{"formula": "tetragonal barium titanium oxide", "case": "lanthanum replacing titanium (LaTi)", "xc": "DD-RSH-CAM", "remark": "further charges may be stable; By its imaginary polar vibration the perfect crystal would distort at 0 K, and these numbers are for the undistorted form", "emission linewidth at 300 K for electron capture by the 0 charge state [eV]": 0.72}
{"formula": "zinc metasilicate (ZnSiO₃)", "sg": "R32, rhombohedral", "case": "neutral oxygen-site vacancy (VO) (2-fold site), 40-atom supercell, referenced to the pure elements", "xc": "PBEsol+D3(BJ)", "remark": "doubtful: it includes the strain energy of another functional's geometry", "E_form [eV]": 6.5}
{"formula": "HfZr₂Sn", "sg": "P4/mmm, tetragonal", "xc": "DFT (r2SCAN)", "imaginary part of the interband dielectric function at 3 eV": 16, "imaginary part of the interband dielectric function at 5 eV": 9.7}
{"formula": "caesium platinide (Cs₂Pt)", "sg": "P3̄m1, trigonal", "xc": "HSE06+D3", "heat of formation [eV/atom]": 0.1}
{"formula": "C₄H₃BrN₂", "sg": "P2₁/c, monoclinic", "xc": "r2SCAN+D4", "cell volume per atom [Å³ per atom]": 12, "experiment": "volume = 12.61 Å³/atom (193 K, diffraction)"}
{"formula": "Hf₃Ru₂Zn", "sg": "P4/mmm, tetragonal", "xc": "DFT (r2SCAN)", "ω_p [eV]": 2.16, "√⟨v_F²⟩ [×10⁵ m/s]": 4.94, "ρ_0 × λ [×10⁻¹⁶ Ω m²]": 58.2, "minimum unscreened plasma frequency [eV]": 2.08, "maximum Drude plasma frequency [eV]": 2.19, "ρ_0λ along the best axis [×10⁻¹⁶ Ω m²]": 57.0}
{"formula": "Y6Si2SeS3", "sg": "C2/m", "xc": "DFT (r2SCAN)", "stiffness coefficient c44 [GPa]": 78.5, "stiffness coefficient c55 [GPa]": 46.7, "stiffness coefficient c66 [GPa]": 45.1, "stiffness coefficient c15 [GPa]": 16.2, "stiffness coefficient c25 [GPa]": -8.3, "stiffness coefficient c35 [GPa]": -6.3}
{"formula": "BaSrSn", "sg": "Pnma", "case": "electrons", "xc": "HSE06 + SOC", "Seebeck coefficient at 300 K and a carrier concentration of 1e+18 cm⁻³ [μV K⁻¹]": -392, "Seebeck coefficient at 300 K and a carrier concentration of 1e+19 cm⁻³ [μV K⁻¹]": -207, "Seebeck coefficient at 300 K and a carrier concentration of 1e+20 cm⁻³ [μV K⁻¹]": -85, "Seebeck coefficient at 300 K and a carrier concentration of 1e+21 cm⁻³ [μV K⁻¹]": -26}
{"formula": "stannite copper cadmium tin sulphide", "sg": "I4̄2m, tetragonal", "xc": "DFT (r2SCAN)", "average linear TEC at T = 1000 K [×10⁻⁶ K⁻¹]": 10.6, "average linear TEC at T = 1300 K [×10⁻⁶ K⁻¹]": 10.7}
{"formula": "rock-salt KI(100)/rhombohedral Bi₂Se₃(0001) interface", "xc": "r2SCAN+rVV10", "work per unit area to separate the interface into two free surfaces [J/m^2]": 0.214, "shortest film–substrate distance [Å]": 3.66, "interfacial dipole shift [eV]": -0.161}
{"formula": "CoPtSi₄", "sg": "P4/mmm, tetragonal", "xc": "DFT (r2SCAN)", "modulus of rigidity (G) [GPa]": 59.7, "modulus of elasticity in tension [GPa]": 161, "Poisson's ratio (μ)": 0.35, "density [g/cm3]": 7.20, "bulk modulus of elasticity [GPa]": 178, "elastic anisotropy (universal index)": 0.76}
{"formula": "C₁₂H₁₄Cl₂I₄N₂Pb", "sg": "P2₁/c, monoclinic", "xc": "r2SCAN+rVV10", "energy above the hull (EAH) [meV per atom]": 164, "E_coh [eV/atom]": 4.38, "density [g/cm3]": 2.96, "E_form (SOC) [eV/atom]": -0.187}
{"formula": "BaZn₂Si₂O₇", "sg": "Cmcm, orthorhombic", "case": "zinc-site vacancy (VZn), at the allowed chemical potentials that minimize its formation energy", "xc": "r2SCAN with HSE06 band edges", "remark": "further charges may be stable", "formation energy (charge +2, Fermi level at VBM) [eV]": 4.43, "formation energy (charge +1, Fermi level at VBM) [eV]": 5.09, "formation energy (charge 0, Fermi level at VBM) [eV]": 5.59, "formation energy (charge -1, Fermi level at VBM) [eV]": 5.73, "formation energy (charge -2, Fermi level at VBM) [eV]": 7.98}
{"formula": "BaGeV₂O₈", "sg": "P3̄, trigonal", "case": "evaluated at temperature T = 300 K", "xc": "DFT (r2SCAN)", "wavenumber below which vibrational modes carry 50% of the heat current [cm^-1]": 67, "wavenumber below which vibrational modes carry 90% of the heat current [cm^-1]": 354}
{"formula": "SrZn2As2", "sg": "I4/mmm", "case": "(100) surface, 8.0 Å film", "xc": "DFT (r2SCAN)", "surface energy per unit area [J/m^2]": 0.8}
{"formula": "ordered Cd₀.₅Zn₀.₅S", "sg": "I4̄2d, tetragonal", "xc": "r2SCAN shifted to the HSE06 gap", "n_o(589 nm)": 2.43, "refractive index at 589 nm for light polarized along c": 2.41}
{"formula": "RbKCoO₃", "sg": "P2₁/m, monoclinic", "xc": "r2SCAN+U", "per-atom electron population of the occupied Rb(4p) states": 5.9, "rubidium 4p band centre (filled states only, valence band top at zero) [eV]": -10.15, "per-atom electron population of the occupied K(3p) states": 5.9, "potassium 3p band centre (filled states only, valence band top at zero) [eV]": -12.87, "per-atom electron population of the occupied Co(3d) states": 6.9, "cobalt 3d band centre (filled states only, valence band top at zero) [eV]": -4.04}
{"formula": "YCuO3", "sg": "Pbcm", "xc": "SCAN+rVV10", "calculated minimum vertical band gap [eV]": 1.593}
{"formula": "calcium dicarbide (CaC₂)", "sg": "I4/mmm, tetragonal", "case": "(001)-oriented surface, C termination above Ca", "xc": "DFT (r2SCAN)", "surface energy per unit area [J/m^2]": 0.7}
{"formula": "HfMoPtS₆", "sg": "P3m1, trigonal", "xc": "rVV10", "elastic stiffness coefficient c33 [GPa]": 45.72, "elastic stiffness coefficient c44 [GPa]": 16.35, "VRH Poisson's ratio": 0.234}
{"formula": "ZrSnO4", "sg": "C2/c", "xc": "DFT (r2SCAN)", "rms displacement u_rms of Zr along [100] at T = 298 K [Å]": 0.060, "rms displacement of Zr along the b axis at 298 K [Å]": 0.058, "u_rms of Zr along c at 298 K [Å]": 0.061, "rms displacement u_rms of Sn along [100] at T = 298 K [Å]": 0.053, "rms displacement of Sn along the b axis at 298 K [Å]": 0.060, "u_rms of Sn along c at 298 K [Å]": 0.050}
{"formula": "ScCsSe₂", "sg": "R3̄m, rhombohedral", "xc": "AM05+U", "direction-averaged hole mass m_h (harmonic mean) [m_e]": 0.375}
{"formula": "HfPtPdAg", "sg": "I4̄m2, tetragonal", "xc": "hybrid DFT (HSE06)", "softest optical mode frequency at q = 0 (negative if unstable) [cm^-1]": 111.1}
{"formula": "RbAsSe₂", "sg": "C2/c, monoclinic", "xc": "r2SCAN+rVV10", "hole effective mass along b [m_e]": 1.1, "m_h at 5° to the (001) plane normal [m_e]": 2.5, "hole effective mass at 5° from the a axis [m_e]": 18}
{"formula": "La2PdPt4Ga3", "sg": "P-4m2", "xc": "DFT (r2SCAN)", "ħω_p (intraband, unscreened) [eV]": 3.58, "smallest principal value of unscreened ħω_p [eV]": 3.06, "lowest plasmon energy ħω_pl [eV]": 12.75, "plasmonic quality factor −ε_1/ε_2 at 633 nm": 0.23, "solar-weighted absorptance of an optically thick sample [%]": 41, "VLT (10 nm film) [%]": 33}
{"formula": "BaRh2GaP", "sg": "I4mm", "xc": "DFT (r2SCAN)", "Rh–P nearest-neighbor distance [Å]": 2.31, "Rh–Ga nearest-neighbor distance [Å]": 2.47, "Ba–P nearest-neighbor distance [Å]": 3.41}
{"formula": "CuGaSnSe₄", "sg": "I4̄, tetragonal", "case": "hole transport", "xc": "HSE06 + SOC", "Seebeck coefficient at 300 K and a carrier concentration of 1e+18 cm⁻³ [μV K⁻¹]": 513, "Seebeck coefficient at 300 K and a carrier concentration of 1e+19 cm⁻³ [μV K⁻¹]": 318, "Seebeck coefficient at 300 K and a carrier concentration of 1e+20 cm⁻³ [μV K⁻¹]": 152, "Seebeck coefficient at 300 K and a carrier concentration of 1e+21 cm⁻³ [μV K⁻¹]": 58}
{"formula": "ZnNiF₄", "sg": "C2/c, monoclinic", "xc": "r2SCAN+U", "energy above the hull (EAH) [meV per atom]": 61, "density [g/cm3]": 5.03}
{"formula": "ScFe₂", "sg": "Fd3̄m, cubic", "xc": "DFT (r2SCAN)", "heat of formation [eV/atom]": -0.2}
{"formula": "Mg₂VNi₉", "sg": "P4/mmm, tetragonal", "xc": "DFT (r2SCAN)", "absorption cross section per particle volume (C_abs/V) for a small sphere immersed in water, 400 to 700 nm [μm²/μm³]": 12, "absorption cross section per particle volume (C_abs/V) for a small sphere immersed in water, 700 to 1350 nm [μm²/μm³]": 2.4}
{"formula": "PdP₂O₆", "sg": "Pmna, orthorhombic", "case": "evaluated at temperature T = 300 K", "xc": "DFT (r2SCAN)", "lattice thermal conductivity κ_L [W/(m·K)]": 15, "κ_L (isotopically pure) [W/(m·K)]": 16, "phonon thermal conductivity κ_ph in grains of size 100 nm [W/(m·K)]": 9.3, "thermal diffusivity of the lattice [mm²/s]": 8.1, "volumetric heat capacity at constant volume [MJ/(m³ K)]": 1.89, "heat-capacity-weighted phonon–phonon linewidth in per cent of frequency": 1.0}
{"formula": "In₂SnMoO₈", "sg": "Cmmm, orthorhombic", "xc": "DFT (r2SCAN)", "hole effective mass along a [m_e]": 1.7, "hole mass parallel to the c-axis [m_e]": 2.2, "hole effective mass along b [m_e]": 2.2}